Ag2Br6Pd (No. 148) by r2SCAN+rVV10 -> volume 25.6 Å³/atom
CsP3Pd4 (No. 123) by DFT (PBEsol) -> phonon-limited resistivity at 300 K 45.4 μΩ cm
BPSe4 (No. 82) by DFT (PBE) -> formation energy -0.08 eV/atom
MgNaO4P (No. 82) by r2SCAN+rVV10 -> volume 13.5 Å³/atom; vs expt.: MgNaO4P (P212121): volume = 10.93 Å³/atom (diffraction)
HgS3Zn2 (No. 119) by DFT (PBEsol) (remark: doubtful) -> mean electronic relative permittivity 7.572, mean lattice thermal conductivity at 300 K 3.180 W/(m K), lattice thermal conductivity across the c axis at 300 K 4.024 W/(m K), mean lattice thermal conductivity at 300 K with a single isotope of each element 3.272 W/(m K), long-wavelength refractive index (mean over directions) 2.752
F4H6O2Si5 (No. 1) by hybrid DFT (HSE06) -> calculated least direct gap 5.10 eV
CNVW (No. 160) by DFT (PBEsol) -> bulk modulus 300 GPa
BrCClSc2 (No. 156) by r2SCAN+rVV10 -> formation energy -1.70 eV/atom